DFT results

1. TiN in P63/mmc: PBEsol with the coupling to phonons electronic heat capacity coefficient γel 2.83 mJ/(mol K²) [observed: TiN (B1, Fm-3m): Sommerfeld coefficient = 3.3 mJ/(mol K²) (low-temperature specific heat)]
2. LaCuGa3 in I4mm: PBEsol with the coupling to phonons electronic heat capacity coefficient γel 5.59 mJ/(mol K²) [observed: Sommerfeld coefficient = 4.2 mJ/(mol K²) (from 2 to 7 K, from the heat capacity, on a polycrystal)]